Calculated properties

[r2SCAN meta-GGA] Ca4RhO6 (R-3c, rhombohedral): modulus of rigidity = 52.6 GPa, modulus of elasticity in tension = 138 GPa, Poisson's ratio σ = 0.31, D_calc = 4.31 g/cm^3, modulus of hydrostatic compression = 119 GPa, elastic anisotropy index Aᵁ = 0.68
[r2SCAN meta-GGA] beta′-CuZn: average volume per atom = 12.4 Å³/atom [expt.: volume = 12.77 Å³/atom (diffraction)]